Simulation summary

monoclinic Ag<sub>5</sub>BiS<sub>5</sub> [C2/m] was studied in HSE06 hybrid DFT, where its calculated band gap E<sub>g</sub> equals 0.00 eV.
Within HSE06 hybrid DFT, triclinic C<sub>2</sub>H<sub>7</sub>GdO<sub>8</sub>S [P-1] is found to have a calculated band gap E<sub>g</sub> of 6.77 eV.
orthorhombic ordered Cs<sub>0.75</sub>Rb<sub>0.25</sub>Cl [Cmmm] was studied in HSE06 hybrid DFT, where its calculated band gap E<sub>g</sub> equals 6.19 eV.
1T-TiSe<sub>2</sub> [P-3m1] (-1.5% uniaxial strain along [1-100]) was studied in MS2, where its calculated band gap E<sub>g</sub> equals 0.00 eV. Experiment gives unstrained TiSe2 (1T, normal state (1x1x1), P-3m1) a band gap of 0.08 eV (300 K, ARPES).
rhombohedral YCu<sub>2</sub>ScO<sub>4</sub> [R-3m] was studied in an optimally tuned hybrid with spin-orbit coupling, where its calculated band gap E<sub>g</sub> equals 4.37 eV.
Within HSE06 hybrid DFT, trigonal KNpPuCl<sub>6</sub> [P-31c] is found to have a calculated band gap E<sub>g</sub> of 1.41 eV.
triclinic HfZrS<sub>2</sub>Se<sub>2</sub> [P1] was studied in HSE06 hybrid DFT, where its calculated band gap E<sub>g</sub> equals 1.34 eV.
Y4NbV3Si4 [I-42m] (on the lattice of Sc4NbV3Si4) was studied in DFT (PBEsol), where its calculated band gap E<sub>g</sub> equals 0.00 eV.
Within r2SCAN0, rhombohedral MgY<sub>2</sub>HfO<sub>6</sub> [R-3] is found to have a calculated band gap E<sub>g</sub> of 7.34 eV.
Within HSE06 hybrid DFT, Hf4Ir4Bi3Sb [P-43m] is found to have a calculated band gap E<sub>g</sub> of 0.50 eV.
Within HSE06 hybrid DFT, trigonal Mg<sub>2</sub>Ga<sub>2</sub>Te<sub>2</sub>S<sub>3</sub> [P-3m1] is found to have a calculated band gap E<sub>g</sub> of 2.05 eV.
trigonal GeSiC [P3m1] (at 6 GPa) was studied in HSE12s, where its calculated band gap E<sub>g</sub> equals 0.00 eV.